Compound, Symmetry, experiment, Functional, Remark, Theoretical band gap [eV]
trimagnesium dinitride, #167, Mg3N2 (Ia-3): band gap 2.8 eV, DFT-HSE06, -, 2.3
Li4TmY3Se8, R-3m, -, DFT-HSE06, 4f levels left out, 2.4
dihafnium silicide, #140, -, MN12-SX, -, 0.0
BaSr2MgSi2O8, P-3m1, -, GW (G₀W₀@r2SCAN), -, 7.8